Calculated properties

formula & space group & system & theory & remark & result & experimental value \\
\hline
Ba-Sr-Sn compound BaSrSn & Pnma & - & r²SCAN & - & one-dimensional rms displacement of Ba atoms at 0 K 0.046 Å; one-dimensional rms displacement of Sr atoms at 0 K 0.054 Å; one-dimensional rms displacement of Sn atoms at 0 K 0.047 Å & - \\
Co2NiInC (cobalt nickel indium carbide) & P4/mmm & - & r²SCAN & - & highest spin moment in any atom-centred sphere 1.11 Bohr magnetons; avg. spin splitting (VBM − 1 eV to VBM) 0.196 eV; avg. spin splitting (CBM to CBM + 1 eV) 0.34 eV; stabilization energy of the best altermagnetic state over the best competing magnetic state 17 meV per magnetic atom & - \\
ordered Hf0.5Ti0.5NiGe2 & P4mm & - & r²SCAN & doubtful: the cells may be in different spin or electronic states, so their differences needn't come from the stated change & density of electronic states g(E) within roughly 0.2 eV on either side of the Fermi level 0.658 states/eV per atom & - \\
Al4Mn13O28Sb2Si2 & C2/m & - & HSE & - & calculated minimum direct energy gap 2.94 eV; calculated band gap in the presence of spin-orbit coupling 2.88 eV & - \\
Cr(110) on Ta2O5(111) (B-type pentoxide structure) & - & - & r2SCAN+rVV10 & this method failed a lab check: a work of adhesion's change between two substrates & interface separation energy 1.86 J/m²; adhesion work (no more than twice the surface energy of the metal) 1.86 J/m²; contact angle (CA) 114 degrees & - \\
PdAs2 (palladium arsenide) & Pa-3 & holes & HSE06+SOC & - & Seebeck coefficient at 900 K and a carrier concentration of 1e+18 cm⁻³ 30 μV K⁻¹; Seebeck coefficient at 900 K and a carrier concentration of 1e+19 cm⁻³ 31 μV K⁻¹; Seebeck coefficient at 900 K and a carrier concentration of 1e+20 cm⁻³ 38 μV K⁻¹; Seebeck coefficient at 900 K and a carrier concentration of 1e+21 cm⁻³ 75 μV K⁻¹ & - \\
ordered Ge0.75Si0.25 & Pmma & +1.5% biaxial strain in the (010) plane & Tersoff (force field) & - & E_strain 5.468 meV/atom; half-trace of the in-plane stress tensor (compression negative) 2.598 GPa & - \\
SrMoO4(101) with a tetragonal GeO2(101) overlayer & - & - & r2SCAN+rVV10 & - & work of separation per unit area 0.63 J/m²; closest atomic contact across the interface 1.89 Å; interface dipole potential 1.60 eV & - \\
KSn2Br5 (potassium tin bromide) & I4/mcm & (101) surface, terminated by a half-occupied layer of Br over Br and Sn, from the bulk band edges & r2SCAN+rVV10 & - & surface ionization potential (IP) 6.4 eV & - \\
ordered Mg0.5Cd0.5O & Pna2_1 & - & r²SCAN & - & bulk modulus B 116 GPa & - \\
TbFeGe2 (terbium iron germanide) & P2_1/m & - & r²SCAN & - & bulk modulus B 95 GPa & - \\
O7Pb2Sb2 & C2/m & on the lattice of Ca2Sb2O7 & GGA-PBEsol & - & lowest ω_opt(Γ) (< 0 if imaginary) -101.5 cm⁻¹ & - \\
Ba-Mg-Ag-Zn compound BaMg2Ag4Zn & R-3m & - & r²SCAN & - & ε″ (interband, 0.5 eV) 66; ε″ (interband, 0.75 eV) 42; ε″ (interband, 1 eV) 33; ε″ (interband, 1.25 eV) 32; ε″ (interband, 1.5 eV) 25; ε″ (interband, 2 eV) 11 & - \\
Ni-Rh-Ir compound NiRh2Ir9 & P4/mmm & - & r²SCAN & - & nearest-neighbour Ir–Ir distance 2.67 Å; shortest Ni–Ir distance 2.67 Å; shortest Rh–Ir distance 2.70 Å & - \\
LiAsF6 & R-3 & - & r²SCAN & - & shear modulus G 21.5 GPa; tensile modulus 48.8 GPa; Poisson's ratio (μ) 0.13; crystallographic density Dx 3.53 g/cm³; bulk modulus (K) 20.2 GPa; universal anisotropy factor AU 0.89 & - \\
cubic spinel Ge3N4 & - & - & vdW-DF3-opt2 & - & lattice parameter a 8.268 Å & a = 8.213 Å (powder, X-ray diffraction) \\
BaZrN2(001) covered by SnTe(100) & - & - & r2SCAN+rVV10 with HSE06 band edges & - & VBM of SnTe relative to BaZrN2 0.387 eV; CBM of SnTe relative to BaZrN2 -1.34 eV & - \\
Cu2MnSe3SnTe & Cm & - & r2SCAN+rVV10 & - & occupied Se 4p band centre relative to the VBM -3.76 eV & - \\
La2Ir3Ge (lanthanum iridium germanide) & R-3m & - & PET-OMat-S (machine-learned potential) & - & lowest ω_opt(Γ) (< 0 if imaginary) 55.96 cm⁻¹ & - \\
HgSnGaF6 & P3 & - & rVV10 & - & bulk modulus B 29 GPa & - \\
Zr-Co-Ru compound Zr2CoRu & P4/mmm & - & r²SCAN & - & ΔHf -0.5 eV atom⁻¹ & - \\
Ba6Sn2Ge (barium tin germanide) & P-62m & - & r²SCAN & - & Re εr at 633 nm wavelength 2.8; dielectric loss factor ε″ at 633 nm wavelength 15 & - \\
MoSb2O6 & P-1 & - & r²SCAN & - & per-atom electron population of the occupied Mo(4d) states 3.4; occupied Mo 4d band centre relative to the VBM -4.96 eV; per-atom electron population of the occupied Sb(5s) states 1.6; occupied Sb 5s band centre relative to the VBM -5.84 eV; per-atom electron population of the occupied Sb(5p) states 1.5; occupied Sb 5p band centre relative to the VBM -3.53 eV & - \\
Fe-Pd compound FePd3 & I4/mmm & - & r²SCAN & - & net magnetic moment μ 1.0 μB/atom & FePd3 (Pm-3m): net moment 1.1 μB/atom (reduced to 0 K, by magnetic induction measurements) \\